cubic K2SiF6 [Fm-3m], at 6 GPa | mBJ | calculated energy gap: 12.1 eV [experiment: K2SiF6 (Fm-3m) at ambient pressure: optical gap = 9.6 eV (powder, 7.3 K, exciton peak in synchrotron VUV luminescence excitation spectrum)]
MgPbSnSe3 [P3m1, No. 156] | BLYP (remark: doubtful) | electron effective mass: 0.28 m_e
Rb2SrMgBi2 [Pmc2_1, No. 26] | r²SCAN+rVV10 | density ρ: 5.26 g cm⁻³ | decomposition energy (negative if stable): 18 meV per atom | cohesive energy Ec: 2.48 eV/atom
Gd7Ni2B4C7 [I4/mmm, No. 139] | DFT-r2SCAN | density ρ: 7.90 g cm⁻³ | decomposition energy (negative if stable): -10 meV per atom | cohesive energy Ec: 6.29 eV/atom | density of states at the Fermi energy: 0.19 per eV per atom
Al3P2Sb [I-4m2], -0.8% biaxial strain in the (001) plane | PBE+D3 | E_strain: 1.046 meV per atom | average in-plane stress (tensile positive): -0.904 GPa
CaCdZn2O4 [Amm2, No. 38] | DFT-PBE | calculated minimum direct energy gap: 0.861 eV
cubic SrF2 [Fm-3m] | DFT-r2SCAN | max. principal κL (300 K, BTE, r2SCAN): 10.07 W/(m K) | MFP below which phonons contribute 50% of κ_lat at 300 K (r²SCAN, BTE): 21.1 nm | average LTC at 300 K excluding isotope scattering, from r2SCAN Boltzmann transport calculations: 10.08 W/(m K) | four-phonon scattering rate of heat-carrying phonons normalized to their total rate at 300 K (Boltzmann equation, r2SCAN functional): 9 %
InBr [Pm-3m, No. 221] | r²SCAN+rVV10, averaged at 300 K | avg. mh*: 0.27 m_e
WVS4 [Pmmn, No. 59], 2D sheet, layer number N = 1 | optB88-vdW | cleaving energy: 0.5 J m⁻²
CaTe2 [P4/nmm, No. 129] | r²SCAN+rVV10 | net magnetic moment μ: 0.0 μB per atom
CuAl6 [R-3, No. 148], cell parameters taken from AgAl6 | DFT-PBE | calculated energy gap: 0.0 eV
Lu2CuMnO5 [Pmn21] | DFT-r2SCAN | net magnetic moment μ: 0.0 μB per atom
Cs2Pd3S4 [Fmmm, No. 69] | DFT-r2SCAN | highest Γ-point phonon frequency without LO–TO splitting: 355 cm^-1 | position of the strongest Raman peak: 355 cm^-1 | Raman efficiency of the most intense line above 50 cm⁻¹: 655.1 10⁻⁹ per cm and steradian | total Raman scattering efficiency above 50 cm⁻¹ (excluding LO modes): 2186.9 10⁻⁹ per cm and steradian | integrated intensity of the strongest Raman peak relative to the total above 50 cm⁻¹ (LO modes excluded): 30 %
Cr2O3F3 [Fdd2, No. 43] | r²SCAN+rVV10 | net magnetic moment μ: 0.4 μB per atom
ordered Ge0.5Si0.5O2 [P-42_1m, No. 113], neutral antisite silicon on the germanium sublattice, supercell size: 24 atoms, reference: pure elements | vdW-DF-C09 (remark: doubtful: it includes the strain energy of another functional's geometry) | ΔEf: -3.5 eV
CaCoO2 [I-42d] | r²SCAN+U | V/N: 13 Å^3/atom
K2Li2HfTe4 [C2/m, No. 12] | DFT-HSE06 | calculated lowest direct bandgap: 1.07 eV
BaSn2Sb2 [P-3m1] | DFT (LDA) | V/N: 33 Å^3/atom
HfSiC2 [R3m, No. 160], -2.4% isotropic strain within the (0001) plane | MACE-MPA-0 (machine-learned potential) | E_strain: 12.69 meV per atom | average in-plane stress (tensile positive): -6.574 GPa
Tm2S3 [P2_1/m, No. 11] | DFT-HSE06 (remark: 4f levels left out) | calculated energy gap: 2.0 eV [experiment: Tm2S3 (cubic): band gap = 2.43 eV]
NaAgAs2Te4 [R-3m, No. 166] | r²SCAN+rVV10 | formation energy from the elements: -0.2 eV/atom
(Be, O) defect pair in the Ga18In18N36 layer (d = 10 nm) | VASP (PBE+U) | transition level referenced to the VBM: 0.1275 eV
crystal of MoSe2 grown at anion share 0.7 and a temperature of 1100 °C, with niobium doping of 10^20.67 per cm³ | VASP (PBEsol with hybrid band edges) | log10 of the hole concentration in cm⁻³: 20.67 | acceptor level EA: 0.147 eV | log10 of the solubility limit in cm⁻³: 20.77 | supersaturation of the dopant: -0.0627 eV
RbH [Pm-3m] | DFT-HSE06 | calculated energy gap: 3.4 eV [experiment: RbH (Fm-3m): band gap = 4.91 eV (powder, optical transmission)]
NaCl-type LaO | DFT-PBE | formation energy from the elements: -2.8 eV/atom
SnMoO4F2 [Pmmm], at 2 GPa | WC | V/N: 15 Å^3/atom
NaLiCuSb [F-43m, No. 216] | DFT-HSE06 | calculated lowest direct bandgap: 1.19 eV | density ρ: 4.97 g cm⁻³ | decomposition energy (negative if stable): 60 meV per atom
RbNiCl3 [P6_3/mmc, No. 194] | DFT-PBE | calculated energy gap: 1.4 eV
KNiAs [Pnma, No. 62] | DFT-r2SCAN | formation energy from the elements: -0.4 eV/atom
LuCuTe2 [P3m1, No. 156], compare: mixture | DFT (LDA) | DFT-LDA bandgap Eg: 0.33 eV
NaCdSb [Pnma, No. 62] | an independent-particle absorption spectrum (r²SCAN+rVV10, shifted to HSE06's gap) | birefringence (λ = 589 nm): 0.572 | 589 nm refractive index: 4.24 | calculated absorption onset relative to the band gap: 0.28 eV
SrZnGeO4 [I-4, No. 82] | DFT-r2SCAN | formation energy from the elements: -2.2 eV/atom